DFT results

## amorphous As9Ga14Ge17Se31.2Te28.8
a learned potential results
ρ: 4.857 g/cm3
number of atoms per unit volume: 32.415 atoms/nm³
mean coordination number (MCN): 2.843

## B20Cu14Si11Zr55 glass
r2SCAN results
remark: a learned potential made the glass
ρ: 6.241 g/cm3
formation energy: -0.329 eV/atom

## Au2SnBi [Amm2, #38]
r2SCAN results
mass density: 12.21 g/cm3
⟨d_NN⟩: 2.848 Å

## LiY7Ir16O48 [P31m, #157]
r2SCAN results
mass density: 8.32 g/cm3
energy relative to competing phases: 77 meV atom⁻¹
cohesive energy: 5.47 eV/atom

## B28C7Fe65 glass
r2SCAN results
remark: a learned potential made the glass
ρ: 7.01 g/cm3

## Ti2RhPdAl2 [P-6m2, #187]
r2SCAN results
mass density: 6.66 g/cm3

## TiNb [Pnma, #62]
r²SCAN+D4 results
mass density: 6.69 g/cm3
energy relative to competing phases: 52 meV atom⁻¹
density of states at the Fermi energy: 1.42 per eV per atom

## Hf2ZrC2 [C2/m, #12]
r2SCAN results
mass density: 10.32 g/cm3
energy relative to competing phases: -2 meV atom⁻¹
cohesive energy: 7.64 eV/atom
density of states at the Fermi energy: 0.35 per eV per atom

## Ni2ZrSb [Fm-3m, #225]
r2SCAN results
mass density: 8.91 g/cm3
energy relative to competing phases: 197 meV atom⁻¹
cohesive energy: 4.80 eV/atom
density of states at the Fermi energy: 0.35 per eV per atom

## Y3C2 [P-3m1, #164]
rev-vdW-DF2 results
mass density: 4.71 g/cm3
energy relative to competing phases: 11 meV atom⁻¹
density of states at the Fermi energy: 0.45 per eV per atom

## amorphous Si0.61B0.26Ba0.13O1.74
r²SCAN+rVV10 results
remark: a learned potential made the glass
ρ: 2.770 g/cm3
elastic modulus (E): 50.2 GPa
⟨CN_cation⟩: 4.31
average bond length: 1.884 Å
formation energy: -2.92 eV/atom

## amorphous Ta0.7Ti0.3O2.35
r²SCAN+rVV10 results
remark: a learned potential made the glass
ρ: 6.697 g/cm3
elastic modulus (E): 94.292 GPa
⟨CN_cation⟩: 5.683
average bond length: 1.956 Å
formation energy: -3.087 eV/atom

## LaZnAuAg [R3m, #160]
r2SCAN results
mass density: 9.441 g/cm3
⟨d_NN⟩: 2.831 Å
length of lattice vector a: 4.627 Å
c: 14.49 Å
⟨d_NN⟩ (Zn site, 10-fold coordination): 2.975 Å

## monoclinic AgSbS2 [C2/c, #15], relaxed from C2
r2SCAN results
mass density: 5.043 g/cm3
⟨d_NN⟩: 2.455 Å
length of lattice vector a: 12.78 Å
b lattice parameter: 4.617 Å
c: 13.26 Å
cell angle beta (conventional cell): 98.62 °
measured: density 5.25 g/cm³ (miargyrite), a = 12.859, c = 13.227 Å (295 K, powder XRD, on the paper's own axes)

## Co15Fe69Ta10Zr6 glass
r2SCAN results
remark: a learned potential made the glass
ρ: 9.055 g/cm3
formation energy: 0.074 eV/atom

## TiMoSe4 [P2/m]
rev-vdW-DF2 results
mass density: 6.158 g/cm3
⟨d_NN⟩: 2.548 Å
length of lattice vector a: 5.894 Å
b lattice parameter: 3.410 Å
c: 6.168 Å
cell angle beta (conventional cell): 90.18 °

## B9Co20Fe54P17 glass
r2SCAN results
remark: a learned potential made the glass
ρ: 7.24 g/cm3

## TaV3Al12 [P4_2/mnm, #136]
PBEsol results
mass density: 4.64 g/cm3
energy relative to competing phases: 3 meV atom⁻¹
density of states at the Fermi energy: 0.20 per eV per atom

## Y5ZrAl3Si6 [Cmmm, #65]
r2SCAN results
mass density: 4.42 g/cm3
energy relative to competing phases: 40 meV atom⁻¹
cohesive energy: 5.08 eV/atom
density of states at the Fermi energy: 0.35 per eV per atom

## Co8Pt [I4/mmm, #139]
r2SCAN results
mass density: 10.77 g/cm3
cohesive energy: 4.82 eV/atom
density of states at the Fermi energy: 0.70 per eV per atom

## RbCuH2 [Fddd]
r2SCAN results
mass density: 3.59 g/cm3

## Ag2TiF6 [P-31m, #162]
r2SCAN results
remark: elastically unstable
mass density: 4.83 g/cm3

## B18Co82 glass
r2SCAN results
remark: a learned potential made the glass
ρ: 8.42 g/cm3

## Sr3RuO6 [P2_1/c, #14]
r2SCAN results
mass density: 5.25 g/cm3

## tetragonal BaCoS2
r2SCAN results
mass density: 4.69 g/cm3
cohesive energy: 4.58 eV/atom
density of states at the Fermi energy: 0.197 per eV per atom

## amorphous Si0.53B0.38Zn0.09O1.72
r²SCAN+rVV10 results
remark: a learned potential made the glass
ρ: 2.358 g/cm3
elastic modulus (E): 48.507 GPa
⟨CN_cation⟩: 3.661
average bond length: 1.578 Å
formation energy: -2.707 eV/atom

## amorphous Zn0.69In0.16Mg0.15O1.08
r²SCAN+rVV10 results
remark: a learned potential made the glass
ρ: 5.490 g/cm3
elastic modulus (E): 97.015 GPa
⟨CN_cation⟩: 4.379
average bond length: 2.022 Å
formation energy: -1.755 eV/atom

## TiFe3 [P4/mmm, #123]
r2SCAN results
mass density: 7.20 g/cm3

## Be4ZnSe5 [I-4m2, #119]
HSE06 results
mass density: 4.541 g/cm3
⟨d_NN⟩: 2.258 Å
length of lattice vector a: 3.703 Å
c: 26.48 Å
⟨d_NN⟩ (Se site, 4-fold coordination): 2.278 Å

## TiNb4O5 [P4/mmm]
PBEsol results
mass density: 6.90 g/cm3
energy relative to competing phases: 6 meV atom⁻¹
density of states at the Fermi energy: 0.32 per eV per atom

## Li2BiSbO6 [R3, #146]
r2SCAN results
mass density: 6.15 g/cm3
energy relative to competing phases: 48 meV atom⁻¹
cohesive energy: 4.03 eV/atom

## VNiSb [I4/mmm, #139]
r2SCAN results
mass density: 8.21 g/cm3
energy relative to competing phases: 12 meV atom⁻¹
cohesive energy: 4.20 eV/atom
density of states at the Fermi energy: 0.48 per eV per atom